Computed values

We ran DFT (r2SCAN) on Ir2K3O9Y (space group P63/mmc) and found that its m* of holes parallel to the (001) plane is 4.4 m0 and its c-axis hole mass m_h,c is 1.3 m0.
When KDy(SeO4)2 (space group P-3) is calculated with DFT (r2SCAN), the closest Se–O contact distance is 1.61 Å, the closest Dy–O contact distance is 2.23 Å and the closest K–O contact distance is 3.06 Å.
We ran hybrid DFT (HSE06) on K5AuO2Se (space group P4/mmm) and found that its cell volume per atom is 28.6 Å³ per atom.
When K2Li2TiS4 (space group P42/mcm) is calculated with DFT (r2SCAN), the V_zz(S) is 1.31 ×10²¹ V/m², the EFG asymmetry (S) is 0.19, the unsigned quadrupole coupling constant (QCC) of S is 2.20 MHz and the highest nuclear quadrupole resonance frequency of sulfur is 1.11 MHz.
When N on O's site next to Sc on Zr's site in monoclinic ZrO2 (space group P21/c) is calculated with hybrid DFT (HSE06) (remark: the host may rearrange around N_O(+3)), the binding energy E_b for N(O)³⁺ + Sc(Zr)¹⁻ → (N(O)-Sc(Zr))²⁺ (isolated defects minus complex) is 1.17 eV.
We ran DFT (r2SCAN) on Dy2Tc2O7 (space group Fd-3m) and found that its max. phonon frequency is 761 cm^-1, its average phonon frequency is 345 cm^-1, its equivalent Debye temperature for the first phonon frequency moment is 663 K, its largest gap in the phonon spectrum is 40 cm^-1, its zero-point energy correction is 64.2 meV per atom and its constant-volume specific heat capacity at 298 K is 0.336 J/(g K).
We ran r2SCAN + spin-orbit coupling on free carriers (electrons) in Ba2BiLaO6 (space group C2/m) and found that its S at carrier concentration 1e+18 cm⁻³ and T = 900 K is -609 uV/K, its S at carrier concentration 1e+19 cm⁻³ and T = 900 K is -413 uV/K, its S at carrier concentration 1e+20 cm⁻³ and T = 900 K is -234 uV/K and its S at carrier concentration 1e+21 cm⁻³ and T = 900 K is -98 uV/K.
We ran DFT (r2SCAN) on CoHfPdZn (space group F-43m) and found that its Fermi-level density of states g(E_F) in the presence of SOC is 0.34 per eV per atom.
When Mg2Si (space group Fm-3m) is calculated with DFT-PBE, the elastic tensor component C33 is 116 GPa, the elastic tensor component C44 is 45.0 GPa and the elastic tensor component C66 is 45.0 GPa. Experimentally, it has a C44 of 46.4 GPa (300 K).
When alpha-sodium hexafluoroarsenate (0001) (half a layer of Na termination above 3 F, from the bulk band edges) is calculated with DFT (r2SCAN), the VBM depth below vacuum is 10.54 eV.
When AlScSi (space group Pnma) is calculated with DFT (r2SCAN), the mean Bader charge on scandium atoms is 1.41 e, the mean Bader charge on aluminum atoms is 1.27 e and the mean Bader charge on silicon atoms is -2.69 e.
We ran r2SCAN+D3(BJ)-ATM on Sr3CaN2F2 (space group R-3m) (remark: doubtful: it includes the strain energy of another functional's geometry) and found that its enthalpy of formation is -2.16 eV atom⁻¹.
We ran DFT (r2SCAN) on Zr2CoRu (space group P4/mmm) and found that its plasma energy is 5.00 eV, its root-mean-square Fermi velocity is 5.79 ×10⁵ m/s, its bulk resistivity × electron mean free path is 11.9 ×10⁻¹⁶ Ω m², its minimum plasma frequency is 4.97 eV, its ħω_p (max) is 5.05 eV and its figure of merit ρλ along the optimal transport axis is 11.7 ×10⁻¹⁶ Ω m².
When CuNbS3 (space group Pnma) is calculated with r2SCAN + spin-orbit coupling (remark: The undoped crystal's own electrons and holes change the coefficient by 10 μV/K or more up to 10¹⁹ per cm³ at 600 K and up to 10²⁰ at 900 K, and the second set's often at heavier doping and lower temperature too. Those values hang on the gap, and on giving electrons and holes the same relaxation time. r2SCAN usually makes a gap too narrow), the σ_aa/τ at zero doping and T = 300 K is 0.00041 ×10¹⁸ per Ω m s, the σ_aa/τ at zero doping and T = 600 K is 0.11 ×10¹⁸ per Ω m s, the σ_aa/τ at zero doping and T = 900 K is 0.78 ×10¹⁸ per Ω m s, the intrinsic electrical conductivity in the b direction divided by the relaxation time at 300 K is 0.00035 ×10¹⁸ per Ω m s, the intrinsic electrical conductivity in the b direction divided by the relaxation time at 600 K is 0.14 ×10¹⁸ per Ω m s and the intrinsic electrical conductivity in the b direction divided by the relaxation time at 900 K is 1.3 ×10¹⁸ per Ω m s.
We ran hybrid DFT (HSE06) on Co2Mn(PO4)2 (space group P21/c) and found that its largest sphere-integrated Mn moment magnitude is 4.25 μB and its largest sphere-integrated Co moment magnitude is 2.57 μB.
When HfMn2O6 (space group P-31m) is calculated with SevenNet-0 (machine-learned potential) (remark: not the ground state), the elastic tensor component C44 is 104.6 GPa, the ν_H is 0.337, the longitudinal sound velocity v_l (polycrystalline) is 7.241 km/s, the v_t (polycrystal) is 3.595 km/s and the Debye temperature from elastic constants is 545.7 K.
We ran HSE06 + spin-orbit coupling on positive charge carriers (holes) in AgS2SeSrY (space group Cmcm) and found that its peak thermoelectric power factor per relaxation time at 300 K for a thermopower magnitude of 100 μV/K or more is 7.8 ×10¹⁰ W/(m K² s).
We ran DFT (r2SCAN) on magnesium dititanate (space group Cmcm) and found that its G is 39.0 GPa, its Young's modulus (Y) is 104 GPa, its Poisson coefficient is 0.33, its mass density is 3.17 g/cm³, its bulk modulus of elasticity is 98.0 GPa and its elastic anisotropy index Aᵁ is 2.6. In experiments on it, the Young's modulus is 241 GPa (polycrystal), the density is 3.58 g/cm³ and the bulk modulus is 158 GPa (karrooite (pseudobrookite type), disordered cations, K' fixed at 4, high-pressure X-ray diffraction).
We ran r2SCAN+rVV10 on Ba4Zn (space group I4/mmm) and found that its enthalpy of formation is -0.08 eV atom⁻¹.
We ran DFT (r2SCAN) on PbTaTi2 (space group P4/mmm) and found that its imaginary part of the interband dielectric function at 0.5 eV is 26, its imaginary part of the interband dielectric function at 0.75 eV is 29, its imaginary part of the interband dielectric function at 1 eV is 32, its imaginary part of the interband dielectric function at 1.25 eV is 31, its imaginary part of the interband dielectric function at 1.5 eV is 28 and its imaginary part of the interband dielectric function at 2 eV is 19.
When Mn2Al13 (space group P-1) is calculated with DFT (r2SCAN), the cell volume per atom is 15.6 Å³ per atom.
We ran PBEsol+DMFT at 600 K with a fixed double counting on C2GeTi3 (space group P63/mmc) (double counting: fixed, bands: pbesol, kelvin: 600) and found that its magnetic-ion PDOS normalized to the total DOS at the poorer DMFT gap edge (0 when the gap is absent or determined by a wide band) is 0.00 %.
When As substituting for Sb in In3AlP2Sb2 (space group Cmm2) (1 in 8) is calculated with DFT-PBEsol, the ΔE_sub is -0.47 eV.
When manganese monogermanide (space group P63/mmc) is calculated with DFT (r2SCAN), the magnetic moment is 1.53 μB per atom. Measurements on MnGe (cubic B20 (FeSi type), P213) find a saturation moment per atom of 1 μB (ceramic, high-field magnetisation).